First-principles data

epsilon-TiH2 (I4/mmm), at 9 GPa by GGA-PBEsol → wavenumber of the lowest-lying optical phonon at the Brillouin zone centre (negative if imaginary) 1230 cm-1, average linear thermal expansion coefficient at 300 K 4.188 10⁻⁶/K, thermodynamic Grüneisen parameter γth at 300 K 1.040, Cp at 300 K 26.340 J/(mol K), third-law entropy at 298.15 K 25.449 J/(mol K) [measured: TiH2 (Fm-3m) at ambient pressure: linear thermal expansion coefficient = 12.53 10⁻⁶/K (powder, 303 to 673 K, in-situ EXAFS); TiH2 (I4/mmm) at ambient pressure: heat capacity = 30.3 J/(mol K) (298.15 K), standard entropy = 29.7 J/(mol K) (298.15 K)]